Simulation summary

Q: What does PBEsol give for AlIn$_{2}$PN$_{4}$ in Pm, No. 6 (in the unit cell of In$_{2}$AlBN$_{4}$)?
A: The density of states within about 0.2 eV of the Fermi energy is 0.186 states/eV per atom.

Q: What does MS2 give for ordered W$_{0.5}$Mo$_{0.5}$Pt in Cmmm, No. 65?
A: The density of states within about 0.2 eV of the Fermi energy is 0.748 states/eV per atom and the mean Fermi velocity ⟨v$_{F}$⟩ is 3.970 10⁵ m/s.

Q: What does MS-B86bl give for InFeMn$_{2}$ in F$\bar{4}$3m, No. 216 (remark: not the ground state)?
A: The density of states within about 0.2 eV of the Fermi energy is 1.153 states/eV per atom, the mean Fermi velocity ⟨v$_{F}$⟩ is 2.641 10⁵ m/s, the near-E$_{F}$ spin polarization is -68.52 % and the largest on-site spin moment is 3.717 μB.

Task: estimate the HSE06 result for AgMnZr$_{2}$ in P4/mmm, No. 123 (pressure: 7.5 GPa).
Answer: density of states within about 0.2 eV of the Fermi energy 0.551 states/eV per atom and mean Fermi velocity ⟨v$_{F}$⟩ 4.610 10⁵ m/s

Q: What does r2SCAN give for La4P3Sb in Cmmm (on the lattice of Y4P3Sb)?
A: The density of states within about 0.2 eV of the Fermi energy is 0.112 states/eV per atom.

Task: estimate the HSE06 result for the (100) surface of ScRhPtSn in I-4m2 (6.3 Å film).
Answer: density of states within about 0.2 eV of the Fermi energy 0.472 states/eV per atom

Q: What does LDA give for CuInTe2 in R3m?
A: The density of states within about 0.2 eV of the Fermi energy is 0.149 states/eV per atom.

Q: What does N12 give for AgLi$_{3}$ in Cmmm, No. 65?
A: The density of states within about 0.2 eV of the Fermi energy is 0.399 states/eV per atom and the mean Fermi velocity ⟨v$_{F}$⟩ is 7.427 10⁵ m/s.

Task: estimate the rev-vdW-DF2 result for Hf$_{2}$S in P6$_{3}$/mmc, No. 194 ((0001) in-plane biaxial strain of +0.75%).
Answer: density of states within about 0.2 eV of the Fermi energy 0.445 states/eV per atom, strain-induced change in total energy 1.343 meV per atom and direction-averaged in-plane stress σ$_{ip}$ (positive for tension) 1.657 GPa

Q: What does LDA give for V$_{2}$Ta$_{5}$ in R$\bar{3}$m, No. 166?
A: The density of states within about 0.2 eV of the Fermi energy is 1.491 states/eV per atom.

Task: estimate the OFR2 result for TiWVC3 in P3m1 (-1% biaxial strain in the (10-10) plane).
Answer: density of states within about 0.2 eV of the Fermi energy 0.473 states/eV per atom

Task: estimate the r2SCAN+D3(BJ) result for GeTiSe$_{3}$ in R$\bar{3}$, No. 148 (pressure: 4.5 GPa).
Answer: density of states within about 0.2 eV of the Fermi energy 0.453 states/eV per atom, near-E$_{F}$ spin polarization 62.53 % and largest on-site spin moment 0.301 μB

Task: estimate the TPSS result for CaPdSiN in P4/nmm (remark: doubtful: the k-mesh, or the interpolation on it, may be too coarse).
Answer: density of states within about 0.2 eV of the Fermi energy 0.164 states/eV per atom

Q: What does optB88-vdW give for Ti$_{2}$NbHfN$_{2}$ in Pm, No. 6?
A: The density of states within about 0.2 eV of the Fermi energy is 0.475 states/eV per atom.

Q: What does SCAN give for ScYC in P2/m, No. 10 (under uniaxial strain of +2.4% in the [010] direction)?
A: The density of states within about 0.2 eV of the Fermi energy is 0.774 states/eV per atom.

Task: estimate the PBEsol result for the (100) facet of Sn$_{8}$AgPd$_{2}$ in C2/m, No. 12 (slab thickness = 8.2 Å).
Answer: density of states within about 0.2 eV of the Fermi energy 0.556 states/eV per atom

Q: What does optPBE-vdW give for NiRuMoW in Pmmm, No. 47?
A: The density of states within about 0.2 eV of the Fermi energy is 0.622 states/eV per atom and the mean Fermi velocity ⟨v$_{F}$⟩ is 4.863 10⁵ m/s.

Q: What does r2SCAN give for L12 Pt$_{3}$Cr in Pm$\bar{3}$m, No. 221 ((110) in-plane biaxial strain of -3%)?
A: The density of states within about 0.2 eV of the Fermi energy is 1.012 states/eV per atom, the mean Fermi velocity ⟨v$_{F}$⟩ is 3.732 10⁵ m/s, the near-E$_{F}$ spin polarization is 50.55 % and the largest on-site spin moment is 2.882 μB.
As measured, unstrained Pt3Cr (Pm-3m) has an ordered moment of 2.88 μB (for Cr, polarized neutron diffraction).

Task: estimate the r2SCAN+SOC result for the (111) facet of Ag$_{2}$Pd$_{6}$B in Fm$\bar{3}$m, No. 225 (slab thickness = 18.5 Å) (remark: doubtful).
Answer: density of states within about 0.2 eV of the Fermi energy 0.426 states/eV per atom

Q: What does optB86b-vdW give for ZrNi2P2 in I4/mmm?
A: The density of states within about 0.2 eV of the Fermi energy is 0.406 states/eV per atom.

Task: estimate the LAK result for ordered Ba$_{0.5}$Ca$_{0.5}$ZnGe in P$\bar{3}$m1, No. 164.
Answer: density of states within about 0.2 eV of the Fermi energy 0.152 states/eV per atom

Q: What does r2SCAN give for MgSrSi$_{3}$ in I$\bar{4}$m2, No. 119 (in the unit cell of SrMgAl$_{3}$)?
A: The density of states within about 0.2 eV of the Fermi energy is 0.262 states/eV per atom, the Drude plasma energy ħω_p averaged over directions is 3.949 eV, the basal-plane Drude plasma energy ħω_p is 4.064 eV, the intraband plasma frequency ω$_{p}$ (E ∥ c) is 3.707 eV, the ρ × λ (directional average) is 24.81 10⁻¹⁶ Ω m² and the basal-plane ρλ is 23.50 10⁻¹⁶ Ω m².

Q: What does HSE06 give for As2Al2N3P in Pmm2?
A: The density of states within about 0.2 eV of the Fermi energy is 0.017 states/eV per atom.

Task: estimate the HSE12s result for AuCuY$_{2}$Mg$_{3}$ in Amm2, No. 38.
Answer: density of states within about 0.2 eV of the Fermi energy 0.469 states/eV per atom

Task: estimate the HSE06 result for a (311) thin film of Sn$_{2}$Ir (with a thickness of about 8 Å).
Answer: density of states within about 0.2 eV of the Fermi energy 0.589 states/eV per atom

Q: What does LDA (VWN) give for TaZrTiSe$_{6}$ in P3m1, No. 156?
A: The density of states within about 0.2 eV of the Fermi energy is 0.408 states/eV per atom.

Q: What does HSE06 give for the (0001) facet of Sn$_{3}$Ni in P6$_{3}$/m, No. 176 (slab thickness = 4.0 Å)?
A: The density of states within about 0.2 eV of the Fermi energy is 0.734 states/eV per atom.

Task: estimate the PBEsol result for the (10$\bar{1}$0) facet of Ir$_{2}$Cr in P$\bar{6}$2m, No. 189 (slab thickness = 6.2 Å).
Answer: density of states within about 0.2 eV of the Fermi energy 1.298 states/eV per atom, near-E$_{F}$ spin polarization 18.73 % and largest on-site spin moment 1.939 μB

Task: estimate the WC result for Al$_{4}$CoRu$_{3}$ in Cmmm, No. 65.
Answer: density of states within about 0.2 eV of the Fermi energy 0.719 states/eV per atom

Task: estimate the PBEsol result for V$_{3}$Ta in Fm$\bar{3}$m, No. 225.
Answer: density of states within about 0.2 eV of the Fermi energy 1.720 states/eV per atom, mean Fermi velocity ⟨v$_{F}$⟩ 3.841 10⁵ m/s, Drude plasma energy ħω_p averaged over directions 7.750 eV and ρ × λ (directional average) 3.788 10⁻¹⁶ Ω m²

Q: What does r2SCAN give for Hf$_{4}$C$_{3}$O in R$\bar{3}$m, No. 166?
A: The density of states within about 0.2 eV of the Fermi energy is 0.276 states/eV per atom.

Q: What does PBEsol give for Al$_{5}$CoNbTi$_{3}$ in P4mm, No. 99 (-3% strain along [001], no Poisson relaxation)?
A: The density of states within about 0.2 eV of the Fermi energy is 0.753 states/eV per atom, the strain-induced change in total energy is 9.749 meV per atom and the uniaxial stress (tension positive) is -6.420 GPa.